Calculated properties

| Compound | Symmetry | Case | Functional | Remark | Volume per atom [A^3/atom] | experiment |
|---|---|---|---|---|---|---|
| tetragonal CrW3Si8 | P4/mmm | - | r2SCAN | - | 13.0 | - |
| cubic Rb | Im-3m | +1.6% isotropic strain within the (001) plane | r2SCAN | doubtful: the k-mesh, or the interpolation on it, may be too coarse | 95.1 | unstrained Rb (Im-3m): volume 88.37 Å³/atom (77 K, diffraction) |
| rhombohedral Ag3Tl2KS3 | R-3c | - | r2SCAN+rVV10 | - | 23.8 | - |
| tetragonal Ti2HfScN4 | P4/mmm | - | r2SCAN | - | 10.5 | - |
| tetragonal IrRhScSi2 | P4/nmm | - | PBEsol | - | 15.3 | - |
| Mo2H | P-31m | - | PBEsol | - | 11.0 | - |
| orthorhombic AlCuTe2 | Pna2_1 | - | r2SCAN | - | 27.4 | - |
| tetragonal ordered Hf0.2Zr0.8O2 | I4/m | -0.75% isotropic strain within the (001) plane | PBEsol | - | 10.7 | - |
| HgSi2Cl6 | R-3 | - | r2SCAN+D4 | - | 27.2 | - |
| cubic ordered Hf0.25Ti0.75 | Pm-3m | - | PBEsol | - | 17.8 | - |
| 2H-SnS2 | - | pressure: 1.5 GPa | PET-MAD-S 1.6+D3(BJ) (machine-learned potential) | - | 22.0 | - |
| hexagonal Sc2Si | P6_3/mmc | - | PET-OMAD-S (machine-learned potential) | - | 18.3 | - |